Calculated properties

| Crystal | Space group | System | Functional | Remark | Result | observed |
|---|---|---|---|---|---|---|
| B4GdRu4 | I41/acd, tetragonal | - | r2SCAN | - | calculated E_gap 0.00 eV | - |
| C12H8F12I2N2 | P-1, triclinic | - | r²SCAN+rVV10 | - | occupation n_5p per I atom 4.9; occupied I 5p band centre relative to the VBM -0.37 eV; occupation n_2p per F atom 5.2; occupied F 2p band centre relative to the VBM -5.50 eV | - |
| Fe2La3Si7 | Cmmm, orthorhombic | - | r2SCAN | - | plasma energy ħω_p 2.25 eV; root mean square (RMS) electron velocity on the Fermi surface 3.11 ×10⁵ m/s; figure of merit ρ_0λ 34.0 ×10⁻¹⁶ Ω m²; lowest free-carrier plasma energy 1.46 eV; Drude plasma energy (maximum over directions) 2.82 eV; product of resistivity and electron mean free path along the most favourable axis 23.8 ×10⁻¹⁶ Ω m² | - |
| GdZnPO | R-3m | - | r2SCAN | - | avg. Bader charge (Gd) 2.03 e; avg. Bader charge (Zn) 0.65 e; avg. Bader charge (P) -1.29 e; avg. Bader charge (O) -1.39 e | - |
| Sc2P3N7 | P-421m | at 300 K | r2SCAN | - | κ_L,a 8.3 W/m-K; lattice thermal conductivity along [010] 8.3 W/m-K; c-axis phonon thermal conductivity k_ph 9.6 W/m-K | - |
| Au2MgSn | P4/mmm, tetragonal | - | PET-OMAD-S (machine-learned potential) | - | lowest q = 0 optical phonon frequency ν_opt (minus sign if imaginary) 23.73 1/cm | - |
| Al2Pt3Ti | Pmmm, orthorhombic | - | r2SCAN | - | total magnetic moment per atom 0.00 Bohr magnetons per atom | - |
| C28H24N6NiO4S4 | P-1 | - | r²SCAN+rVV10 | - | splitting of the top two valence bands 0.82 eV | - |
| stenonite (AlCF5O3Sr2) | - | - | r2SCAN | - | r.m.s. amplitude of vibration of fluorine parallel to the a axis at 298 K 0.123 Å; rms vibrational amplitude of F in the b direction at 298 K 0.128 Å; rms thermal displacement of F atoms parallel to c at 298 K 0.106 Å | - |
| BaPd | Cmcm, orthorhombic | holes | r²SCAN + SOC | The undoped crystal's own electrons and holes change the coefficient by 10 μV/K or more up to 10²⁰ per cm³ at 300 K, up to 10²¹ at 600 K and up to 10²¹ at 900 K, and the second set's often at heavier doping and lower temperature too. Those values hang on the overlap, and on giving electrons and holes the same relaxation time | S (300 K, doping 1e+18 cm⁻³) 28 μV K⁻¹; S (300 K, doping 1e+19 cm⁻³) 29 μV K⁻¹; S (300 K, doping 1e+20 cm⁻³) 33 μV K⁻¹; S (300 K, doping 1e+21 cm⁻³) 30 μV K⁻¹ | - |
| Nd3Sb5Ti | P63/mcm, hexagonal | - | r²SCAN+rVV10 | - | atomic volume 26.5 Å³ per atom | volume 26.08 Å³/atom (295 K, diffraction) |
| Y4GaGe3 | Pmm2 | - | r2SCAN | - | a-axis plasma energy 5.2 eV; ω_p (E ∥ b) 1.9 eV; plasma energy along the c axis 2.6 eV | - |
| BrF2MnNa | P21/m, monoclinic | - | r²SCAN+U shifted to the HSE06 gap | - | n(0) 1.64; high-frequency dielectric constant 2.70; index of refraction at 589 nm 1.67; optical anisotropy Δn in the long-wavelength limit 0.046; optical birefringence at 589 nm 0.049; Abbe coefficient 37 | - |
| Ca2SnTe3 | Immm | electrons | r²SCAN + SOC | - | S (900 K, doping 1e+18 cm⁻³) -640 μV K⁻¹; S (900 K, doping 1e+19 cm⁻³) -446 μV K⁻¹; S (900 K, doping 1e+20 cm⁻³) -251 μV K⁻¹; S (900 K, doping 1e+21 cm⁻³) -62 μV K⁻¹ | - |
| tetragonal Ge3Nb5 | - | - | r2SCAN | - | shear modulus μ 113 GPa; E 285 GPa; Poisson's ratio ν 0.25; crystal density 8.43 g/cm3; K 193 GPa; Ranganathan–Ostoja-Starzewski anisotropy index 0.04 | density 8.55 g/cm³ (W5Si3 type, X-ray density) |
| Cs2O6OsTl3 | C2/m, monoclinic | - | r2SCAN | - | calculated E_g (with SOC) 0.00 eV | - |